We ran PET-OMat-S (machine-learned potential) on Cs2PdH2 (No. 139) (remark: without LO-TO splitting) and found that its highest zone-center phonon frequency is 1588 cm-1.
When CoCu4In (No. 216) is calculated with PET-OMat-S (machine-learned potential) (remark: not the ground state; without LO-TO splitting), the highest zone-center phonon frequency is 351 cm-1.
We ran r2SCAN+rVV10 on CaBi2Te4 (No. 166) (remark: without LO-TO splitting) and found that its highest zone-center phonon frequency is 199 cm-1.
When Na3SeO4H (No. 215) is calculated with GGA-PBEsol (remark: without LO-TO splitting), the highest zone-center phonon frequency is 815 cm-1.
We ran GGA-PBEsol on CaLaPdAu (No. 38) (remark: without LO-TO splitting) and found that its highest zone-center phonon frequency is 178 cm-1.
When chalcostibite-type copper antimony diselenide is calculated with r2SCAN+rVV10 (remark: without LO-TO splitting), the highest zone-center phonon frequency is 224 cm-1. As measured, CuSbSe2 (Pnma) has a highest zone-centre phonon of 223.1 cm⁻¹ (film, far-infrared FTIR).
When TaV2 Laves phase (No. 227) (uniaxial [110] strain of -2%) is calculated with PET-OMat-S (machine-learned potential) (remark: without LO-TO splitting), the highest zone-center phonon frequency is 354 cm-1.
When Ti6O (No. 162) (+2% [11-20] uniaxial strain, lateral dimensions fixed) is calculated with r²SCAN (remark: without LO-TO splitting), the highest zone-center phonon frequency is 493 cm-1.
We ran GGA-PBEsol on Pb4SSeTe2 (No. 166) (remark: without LO-TO splitting) and found that its highest zone-center phonon frequency is 187 cm-1.
We ran HSE12 on LiCuSc2S4 (I-42m) (on the lattice of LiCuSc2Se4) (remark: without LO-TO splitting) and found that its highest zone-center phonon frequency is 312 cm-1.
When SbNTe (No. 14) ((001)-plane biaxial strain: +3%, cell clamped out of plane) is calculated with rVV10 (remark: without LO-TO splitting), the highest zone-center phonon frequency is 2288 cm-1.
When Al2Te2ClBr (No. 8) is calculated with r2SCAN+D3(BJ) (remark: without LO-TO splitting), the highest zone-center phonon frequency is 525 cm-1.
We ran r2SCAN+rVV10 on Ag2CdSnS4 (No. 6) (remark: without LO-TO splitting) and found that its highest zone-center phonon frequency is 359 cm-1.
When CuGaSiTe4 (No. 82) is calculated with PBEsol+D3(BJ) (remark: without LO-TO splitting), the highest zone-center phonon frequency is 352 cm-1.
When CdSb2 (No. 98) ((110)-plane biaxial strain: +1.5%, cell clamped out of plane) is calculated with r²SCAN (remark: without LO-TO splitting), the highest zone-center phonon frequency is 175 cm-1.
We ran HSE on BeAg2GeTe3Se (No. 1) ((001) in-plane biaxial strain of +3%) (remark: without LO-TO splitting) and found that its highest zone-center phonon frequency is 461 cm-1.